Computed values

formula	space group	case	functional	result	observed
alpha-GeTe	R3m	-	rSCAN	mean atomic volume 28.2 Å³ per atom	GeTe (Fm-3m): volume 26.81 Å³/atom (diffraction)
W-Cr compound WCr2	-	film, in (001) orientation,, about 13 Å thick	PBEsol+DMFT	largest screened d-shell local moment in the paramagnetic phase 1.807 Bohr magnetons; largest unscreened (instantaneous) d-shell local moment 2.693 Bohr magnetons; mass enhancement m*/m 2.516	-
Mg2AlCr3S8 (magnesium aluminum chromium sulfide)	R-3m	at 300 K	r²SCAN	size of cubic forces relative to harmonic forces in per cent for classical thermal motion 16; four-phonon percentage of the total scattering rate of heat-carrying phonons 4; percentage of κ_lat carried by phonon coherences 2	-
PdCrO2 delafossite	-	-	r2SCAN0, Reuss's bound, as under hydrostatic pressure	compression modulus 193 GPa	-
Y-Rh-Zn compound Y2Rh2Zn	Immm	-	r²SCAN	wavelength of the dip in reflectivity 480 nm; R at the reflectance dip 44 %	-
Ca12Co7ScO24 (calcium cobalt scandium oxide)	C2	-	HSE06	magnitude of the largest Co magnetic moment within atomic spheres 1.84 Bohr magnetons	-
MgSnN2	Pna21	O on N's site, site 4a at 0.08 0.62 0.38	r2SCAN with HSE06 band edges	(+/0) charge transition level above the VBM 2.24 eV; (+/0) charge transition level below the CBM 0.03 eV	-
EuCu2Si2 (europium copper silicide)	I4/mmm	-	r²SCAN	Vzz(Eu) 2.60 ×10²¹ V/m²; ηQ(Eu) 0.07; magnitude of CQ(Eu) 56.8 MHz; highest NQR transition frequency for Eu 17.0 MHz; Vzz(Cu) -1.00 ×10²¹ V/m²; ηQ(Cu) 0.08	-